Calculations on ZrNiB4 in Cmmm with DFT-r2SCAN yield a wavelength (dip in reflectance) of 440 nm and a reflectance (dip in reflectance) of 40 %. Calculations on LiMnF$_4$ in P2$_1$/c (temperature: 300 K) with r²SCAN+U yield a lattice thermal conductivity within one 100 nm grain (a) of 2.2 W/(m K), a lattice thermal conductivity within one 100 nm grain (b) of 2.5 W/(m K) and a lattice thermal conductivity within one 100 nm grain (c) of 3.1 W/(m K). Calculations on MnBr2 in P-3m1 with DFT-PBEsol (remark: in its own antiferromagnetic order) yield a magnetic moment of 0.0 μB per atom. Calculations on the V$_{\mathrm{H}}$ defect in C$_{17}$H$_{15}$N$_3$O$_4$S in P$\bar{1}$ (2i, frac. coords. 0.18 0.68 0.92, atomic μ fixed by the host's decomposition phases) with r²SCAN+rVV10 with HSE06 band edges yield a formation energy with Fermi level at valence band top (charge +1) of 1.05 eV and a formation energy with Fermi level at valence band top (charge 0) of 1.22 eV. With DFT-r2SCAN, we obtain for Hf$_3$Ni$_2$Ir in Cmmm a formation energy of -0.6 eV per atom. Calculations on In3GaTa4O16 in C2 with WC yield a calculated smallest direct gap of 3.777 eV. Calculations on BeInPO$_4$ in Pna2$_1$ with DFT-HSE06 yield a calculated least direct gap of 3.60 eV and a calculated band gap with spin-orbit coupling of 3.18 eV. Calculations on the Te 3d photoelectron line of ordered CdTe$_{0.25}$Se$_{0.75}$ in P$\bar{4}$3m (reference: NiTe2, in space group 164) with DFT-r2SCAN yield a binding energy from the valence band top of 571.76 eV, a binding energy shift of -0.86 eV, an initial state part of the shift of -1.87 eV and a screening part of the shift of 1.01 eV. Calculations on BaCa2MgAg4 in R-3m with DFT-r2SCAN yield a calculated band gap of 0.0 eV. Calculations on Li$_2$Sc$_2$CO$_2$ in R$\bar{3}$m with DFT-r2SCAN yield a density of 3.40 g/cm³, an energy above competing phases of 20 meV/atom and a cohesive energy of 5.56 eV/atom. Calculations on Hf$_2$TaS$_2$Se$_4$ in P3m1 with RPA@r²SCAN (remark: doubtful: it includes the strain energy of another functional's geometry) yield a formation energy of -1.4 eV per atom. Calculations on In$_2$Te$_3$ (indium(III) telluride) in Cc with r²SCAN+rVV10 yield a volume of 36 Å³ per atom. In experiments on In2Te3 (F-43m), the volume is 35.18 Å³/atom (diffraction). With DFT-PBEsol, we obtain for BaZnO2 in P3121 (-3.6% uniaxial strain along [0001], other dimensions held) a lowest optical phonon at the zone centre (negative if imaginary) of 75.71 cm⁻¹, a mean electronic relative permittivity of 4.278, a long-wavelength refractive index (mean over directions) of 2.068 and a birefringence (extraordinary less ordinary index) of 0.003. Calculations on rhombohedral Cu$_9$S$_5$ with r²SCAN+rVV10 yield a volume of 14 Å³ per atom. Experiment gives it a volume of 15.33 Å³/atom (diffraction). With DFT-PBEsol, we obtain for Zr3PdZn2 in P4mm a lowest optical phonon at the zone centre (negative if imaginary) of 91.33 cm⁻¹, a resistivity from phonons at 300 K (in the basal plane) of 55.56 μΩ cm, a resistivity from phonons at 300 K (along c) of 107.1 μΩ cm, an electron-phonon coupling constant λ of 0.552 and an electrons' mean free path at 300 K of 3.240 nm. Calculations on Ag$_2$NiAu in P4/mmm (at 3 gigapascals) with PBEsol+DMFT yield a largest lasting moment of a d shell in the paramagnet of 0.445 μB and a largest instantaneous moment of a d shell of 1.002 μB.